## CrAsS4 in C2/m, (100)-oriented surface, top layer 2 S, then CrAs, from the bulk band edges
r²SCAN+rVV10 results
surface ionization potential: 6.3 eV

## 2H-barium nickel trioxide, (10-10)-oriented surface, NSP calculation
r²SCAN+U+rVV10 results
surface ionization potential: 4.2 eV

## TlCuHfSe3 in Cmcm, (010) surface, ending in half a plane of Tl over 2 Se, from the bulk band edges
DFT-HSE06 results
surface ionization potential: 4.2 eV

## ordered Mg0.5Zn0.5Se in P3m1, (11-20)-oriented surface, top layer MgZnSe2, then MgZnSe2, from the bulk band edges
DFT-HSE06 results
surface ionization potential: 6.5 eV

## Co2Ca3O6 in C2/c, (001)-oriented surface, top layer O, then CaCo, from the bulk band edges
r²SCAN+U results
surface ionization potential: 4.9 eV

## InFe2CuSe4 in I-42m, (001)-oriented surface, top layer half a plane of Fe, then 2 Se, from the bulk band edges
DFT-r2SCAN results
surface ionization potential: 5.4 eV

## AlCoLa3S7 in P6_3, (10-10)-oriented surface, top layer half a plane of Co, then S, from the bulk band edges
DFT-r2SCAN results
surface ionization potential: 5.5 eV

## barium ferroniobate in Fm-3m, (110)-oriented surface
DFT-r2SCAN results
surface ionization potential: 5.7 eV

## Cs2Cr(SO4)2·6H2O in P21/c, (10-2) surface, ending in 2 H over O, from the bulk band edges
r²SCAN+U results
surface ionization potential: 3.3 eV

## CaAl2Te4 in P4/nbm, (100) surface, 4.0 Å film
GAM results
surface ionization potential: 5.2 eV

## Al4P6S18 in C2, (001)-oriented surface, top layer 9 S, then 3 P, from the bulk band edges
r²SCAN+rVV10 results
surface ionization potential: 6.5 eV

## molybdenum(IV) sulfide in P-62c, (0001)-oriented surface
r²SCAN+rVV10 results
surface ionization potential: 5.8 eV
expt.: MoS2 (2H monolayer, P63/mmc): surface ionisation energy = 6.02 eV (monolayer, UPS)

## Cu2CsBr3 in Cmcm, (131)-oriented surface, top layer Cu, then Br, from the bulk band edges
r²SCAN+rVV10 results
surface ionization potential: 4.7 eV

## C4H6ClCuN10 in P2/c, (100)-oriented surface, top layer H, then N, from the bulk band edges
r²SCAN+rVV10 results
surface ionization potential: 5.2 eV

## caesium tetraiodomercurate in P2_1/m, (10-1)-oriented surface, top layer Cs, then I, from the bulk band edges
DFT-HSE06 results
surface ionization potential: 5.7 eV

## Cs3B12H12Cl in R-3m, (10-11)-oriented surface, top layer half a plane of Cs2Cl, then H, from the bulk band edges
DFT-r2SCAN results
surface ionization potential: 5.8 eV

## cubic strontium titanium oxide, (100)-oriented surface, top layer TiO2, then SrO, from the bulk band edges
DFT-r2SCAN results
surface ionization potential: 6.5 eV
expt.: SrTiO3 (cubic perovskite, Pm-3m): surface ionisation energy = 7.5 eV ((001) face, photoelectron spectroscopy)

## YHOSe in P2_1/m, (100)-oriented surface, 10.3 Å thin film
r²SCAN+D3(BJ) results
surface ionization potential: 5.5 eV

## Ba3Si4P6 in P2_1/m, (011)-oriented surface, top layer 2 Ba, then Si, from the bulk band edges
DFT-r2SCAN results
surface ionization potential: 3.5 eV

## IrNaS2 in P-3m1, (10-10)-oriented surface, 15.7 Å thin film
DFT-PBEsol results
surface ionization potential: 4.4 eV

## calcium metatantalate in C2/m, (010)-oriented surface, 3.8 Å thin film
r²SCAN+D3(BJ)-ATM results
surface ionization potential: 7.5 eV

## Zn2MgS2Se in Imm2, (100)-oriented surface, 11.7 Å thin film
SOGGA results
surface ionization potential: 5.9 eV

## CuCo3P4O16 in Pm, (010)-oriented surface, top layer 2 O, then Co2P2O4, 2 O and 2 O, from the bulk band edges
DFT-r2SCAN results
surface ionization potential: 8.0 eV

## BiYCaSrO6 in P-1, (010)-oriented surface, top layer O, then O and Ca, from the bulk band edges
DFT-HSE06 results
surface ionization potential: 7.3 eV